Simulation summary

formula  symmetry  case  expt.  functional  remark  result
AgHg2GaSe4  I-42m  -  -  optB88-vdW  -  calculated E_g 0.00 eV
YRh3Ga2  No. 191  -  -  DFT (r2SCAN)  -  absolute value of eQV_zz/h at the gallium nucleus 34.8 MHz; highest-frequency Ga NQR line 17.4 MHz
Co3Mn(PO4)4  No. 6  -  -  r²SCAN+U  -  bulk modulus 62 GPa
Ta2FeNi  Amm2  -  -  DFT (r2SCAN)  -  bare intraband plasma frequency ħω_p 2.33 eV; minimum unscreened plasma energy over polarizations 1.89 eV; lowest-energy plasmon 18.93 eV; solar absorptance α_s (opaque) 41 %; visible transmittance T_vis at a film thickness of 10 nm 17 %; width of the hyperbolic frequency range 0.00 eV
YScPd2  No. 225  -  -  DFT (PBEsol)  -  calculated E_g 0.00 eV
W3VSi2C6  No. 156  at p = 5 GPa  -  mBEEF  -  cell volume per atom 11.4 A^3/atom
RbKAgBr3  No. 11  -  -  r²SCAN+rVV10  -  calculated E_g 2.93 eV
monoclinic KClO3  No. 11  -  band gap 8.0 eV (reflection and photoemission yield spectra)  DFT (r2SCAN)  -  calculated E_g 5.90 eV
SrRhPtGe2  No. 119  -  -  DFT (r2SCAN)  -  DOS at E_F 0.69 per eV per atom
C10H14Cl4  No. 4  -  -  hybrid DFT (HSE06)  -  calculated E_g 6.00 eV
TiAg  No. 51  biaxially strained by -2.4% in the (010) plane  -  hybrid DFT (HSE06)  -  frequency of the lowest Γ-point optical mode (negative values denote imaginary frequencies) 94.16 cm^-1
ScBr3  No. 148  -  -  r²SCAN+rVV10  without LO-TO splitting  highest phonon wavenumber at q = 0 (without LO–TO splitting) 298 cm^-1